Compound & Symmetry & Case & observed & Theory & Remark & Result \\
\hline
TiTaMo & I4mm, #107 & - & - & r²SCAN, for the best-conducting or the mean polarisation & above a zero of ε1 at 1.42 eV that is too damped to count & lowest plasmon energy (best-conducting or mean polarization) 14.36 eV \\
ullmannite-type BiIrSe & - & Ir-site vacancy, under the most favorable growth conditions for the defect & - & r²SCAN with HSE06 band edges & further charges may be stable & energy of formation for net charge 0 with the electron chemical potential at the VBM 2.40 eV; energy of formation for net charge -1 with the electron chemical potential at the VBM 2.70 eV; energy of formation for net charge -2 with the electron chemical potential at the VBM 3.15 eV; energy of formation for net charge -3 with the electron chemical potential at the VBM 3.98 eV \\
chalcopyrite copper gallium diselenide & I-42d, #122 & - & bulk modulus = 71 GPa (chalcopyrite) & r2SCAN meta-GGA & - & bulk modulus B 70 GPa \\
Sc3NbN4 & Cmmm, #65 & - & - & HSE06 hybrid DFT & - & D(E) averaged from about 0.2 eV below to about 0.2 eV above E_F 0.184 states/eV per atom \\
Ca2PbOsO6 & R3 & - & - & r2SCAN meta-GGA & - & Os–O nearest-neighbor distance 1.89 Å; Ca–O nearest-neighbor distance 2.28 Å; Pb–O nearest-neighbor distance 2.30 Å \\
FeNiSi4 & P4/mmm & - & - & r2SCAN meta-GGA & - & modulus of rigidity 71.9 GPa; E-modulus 191 GPa \\
BeCdSeTe & Pmm2 & +0.5% biaxial strain in the (100) plane & - & optPBE-vdW & - & lowest optical-branch frequency at the BZ center (negative for an imaginary mode) 63.56 cm-1 \\
Sc8C3N & R-3m, #166 & (01-15)-oriented surface, outermost layer 2 Sc, subsurface 2 C & - & r2SCAN meta-GGA & - & work function 3.37 eV \\
UVC2 & Pnma, #62 & - & - & r2SCAN meta-GGA & - & ρ × λ (worst axis) 22.4 ×10⁻¹⁶ Ω m² \\
Cu3S2 & R32, #155 & - & - & MACE-MPA-0 (machine-learned potential) & - & volume 15.6 Å³ per atom \\
LaSbO3 & R3m, #160 & - & - & HSE06 hybrid DFT & - & computed smallest direct gap 4.91 eV; computed band gap in the presence of spin-orbit coupling 4.75 eV; computed min. direct gap (incl. SOC) 4.89 eV \\
nickel(II) telluride (NiTe) & R-3m, #166 & - & - & r²SCAN+rVV10 & - & F_vib including zero-point energy at 50 K 28 meV atom⁻¹; F_vib including zero-point energy at 100 K 23 meV atom⁻¹; F_vib including zero-point energy at 200 K 1 meV atom⁻¹; F_vib including zero-point energy at 298 K -32 meV atom⁻¹; F_vib including zero-point energy at 600 K -175 meV atom⁻¹; F_vib including zero-point energy at 1000 K -425 meV atom⁻¹ \\
YRh2Ga3 & P6/mmm, #191 & - & - & r2SCAN meta-GGA & - & Y-site V_zz 11.1 ×10²¹ V/m²; EFG asymmetry parameter η at the Y site 0.00; Rh-site V_zz 7.64 ×10²¹ V/m²; EFG asymmetry parameter η at the Rh site 0.00; Ga-site V_zz -11.2 ×10²¹ V/m²; EFG asymmetry parameter η at the Ga site 0.62 \\
LiYO2 & Pnma, #62 & - & LiYO2 (phase not stated): density = 4.12 g/cm³ & r2SCAN meta-GGA & - & mass density 4.29 g/cm^3; formation energy ΔE_cp relative to the most competing phases -11 meV atom⁻¹; E_coh per atom 6.02 eV/atom \\
ZnAl5S8 & F-43m, #216 & - & - & r2SCAN meta-GGA & - & imaginary part of the interband dielectric function at 3 eV 0.84; imaginary part of the interband dielectric function at 5 eV 3.2 \\
PdIn2 & P4/mmm & - & - & HSE06 hybrid DFT & - & D(E) averaged from about 0.2 eV below to about 0.2 eV above E_F 0.329 states/eV per atom; mean Fermi velocity ⟨v_F⟩ 11.21 10⁵ m/s \\
Ba4Tl3InP4 & Cm, #8 & - & - & HSE06 hybrid DFT & doubtful: it includes the strain energy of another functional's geometry & E_form -0.75 eV/atom \\
Bi6MoO12 & R-3, #148 & - & - & r2SCAN meta-GGA & - & electron DOS mass m_de 2.5 m₀; effective density of states in the conduction band at 300 K 9.9e+19 cm^-3; splitting between the lowest and second-lowest conduction bands 0.14 eV; valence-band hole effective mass 1.2 m₀; valence band DOS mass 2.3 m₀; effective density of states for holes at T = 300 K 8.8e+19 cm^-3 \\
Mg5Rh2 & P63/mmc & - & - & DFT (PBEsol) & - & modulus of rigidity 34 GPa; E-modulus 89 GPa \\
HfTi5In2 & I4/mmm, #139 & - & - & r2SCAN meta-GGA & - & max. atomic-sphere spin moment m_s 1.09 μB \\
Zn4OS3 & P-43m & - & - & r2SCAN meta-GGA & - & ε_s 9.4 \\
V3W & P4/mmm & - & - & r2SCAN meta-GGA & - & volume 14.0 Å³ per atom \\
K2Au2SnS4 & P-1 & electrons & - & HSE06 + spin-orbit coupling & - & thermopower at 900 K for a doping level of 1e+18 cm⁻³ -558 μV K⁻¹; thermopower at 900 K for a doping level of 1e+19 cm⁻³ -362 μV K⁻¹; thermopower at 900 K for a doping level of 1e+20 cm⁻³ -183 μV K⁻¹; thermopower at 900 K for a doping level of 1e+21 cm⁻³ -85 μV K⁻¹ \\
potassium hexafluoronickelate(IV) (K2NiF6) & P6_3mc, #186 & - & K2NiF6 (Fm-3m): formation enthalpy = -1963 kJ/mol (at 298 K, by solution calorimetry) & r2SCAN meta-GGA & - & E_form -2.50 eV/atom \\
Ta3B4 & Immm, #71 & calculated at 600 K & - & r2SCAN meta-GGA & metallic, and in good metals electrons carry most of the heat; by r2SCAN, their part is 76 W/(m K) at 300 K; the lattice part leaves out scattering by electrons, so may be too high & κ_L along a 25 W m-1 K-1; lattice thermal conductivity along the b axis 20 W m-1 K-1; κ_lat (c axis) 16 W m-1 K-1 \\
Ba2Zn6Ga3 & P-62m, #189 & - & - & r2SCAN meta-GGA & - & E_form -0.26 eV/atom \\
LaInO & P4/nmm, #129 & - & - & DFT-LDA & doubtful & D(E) averaged from about 0.2 eV below to about 0.2 eV above E_F 0.490 states/eV per atom \\
NbVCo2Ge2 & Pm, #6 & - & - & r2SCAN meta-GGA & - & Co–Ge nearest-neighbor distance 2.33 Å; V–Co nearest-neighbor distance 2.35 Å; Nb–Co nearest-neighbor distance 2.43 Å \\
Li6Mn5Fe(BO3)6 & Pm, #6 & - & - & r²SCAN+U & - & E_form -2.40 eV/atom \\
SrSc2Ni3 & P4/mmm, #123 & - & - & r2SCAN meta-GGA & - & volume 17.9 Å³ per atom \\
CuV2S4 & Fd-3m & - & - & r²SCAN + spin-orbit coupling & - & orbital moment of Cu for a-axis magnetisation 0.011 μB; orbital moment of V for a-axis magnetisation -0.031 μB \\
Ba3CaSi2 & Ibam & - & - & r2SCAN meta-GGA & - & root-mean-square displacement of Ba along one axis at 298 K 0.146 Å; root-mean-square displacement of Ca along one axis at 298 K 0.118 Å; root-mean-square displacement of Si along one axis at 298 K 0.125 Å \\